Calculated properties

Hf₄C₂AsS (P-6m2, no. 187), ε_[0001] = +0.5%, uniaxial by DFT (r2SCAN) -> unit-cell parameter a 3.396 Å, lattice constant c 12.25 Å, crystallographic density D_x 11.47 g/cm3, mean nearest-neighbour (NN) spacing 2.400 Å, distance from carbon to the closest atom in its first coordination shell 2.293 Å, largest C–ligand distance in the first coordination shell 2.318 Å
BSe (P-3m1, no. 164) by HSE06+D3 -> unit-cell parameter a 3.235 Å, lattice constant c 7.324 Å, crystallographic density D_x 4.492 g/cm3, mean nearest-neighbour (NN) spacing 1.881 Å
ScAl₂N₃ (Cm, no. 8) by DFT (PBEsol) -> unit-cell parameter a 11.62 Å, unit-cell edge length b 3.241 Å, lattice constant c 7.606 Å
Ag₅IO₆ (R-3c, no. 167) by RPBE -> unit-cell parameter a 6.153 Å, lattice constant c 33.263 Å [expt.: a = 5.937, c = 32.147 Å (diffraction)]